crystal; symmetry; case; experimental value; method; remark; heat of formation [eV atom⁻¹]
monoclinic TlCaTiBr6; C2/c, No. 15; -; -; r2SCAN+U+rVV10; -; -1.59
triclinic Bi5AlTiSi5O21; P1, No. 1; spin polarization neglected; -; B3LYP; -; -2.39
monoclinic BaHfZnAs3; P21/m, No. 11; -; -; r2SCAN+rVV10; -; -0.94
Zr6Pd2O; P21/c; -; -; DFT (r2SCAN); -; -0.92
SrNb5O8; P4/m; -; -; DFT (r2SCAN); -; -2.69
orthorhombic Cr6Rh5Ir; Immm, No. 71; -; -; DFT (r2SCAN); -; -0.17
tetragonal Cs2AuI6Br; I4/mmm, No. 139; -; -; r2SCAN+rVV10; -; -0.79
Mn3Pt12Sb; P4/mmm; -; -; DFT (r2SCAN); -; -0.43
tetragonal K2CuO2; I4/mmm, No. 139; -; -; SevenNet-0 (machine-learned potential); -; -1.10
hexagonal La3CuGeSe7; P63, No. 173; -; -; r2SCAN+D3; -; -1.65
monoclinic K2Ce2US6; C2/m, No. 12; -; -; r2SCAN+rVV10; -; -2.02
triclinic Ca4Mn3TiO10; P1, No. 1; -; -; r2SCAN+U; -; -2.78
tetragonal Cs2SrF4; I4/mmm, No. 139; -; -; hybrid DFT (HSE06); doubtful: it includes the strain energy of another functional's geometry; -3.30
monoclinic Sr2CeNpP4; P2/m, No. 10; -; -; r2SCAN+rVV10; -; -1.42
rhombohedral ordered Sc0.25In0.25Al0.5N; R-3m, No. 166; -; -; PET-OMAD-S (machine-learned potential); -; -1.08
hexagonal GdNi5; P6/mmm, No. 191; -; formation enthalpy = -165 kJ/mol (powder, direct synthesis calorimetry); DFT (r2SCAN); -; -0.27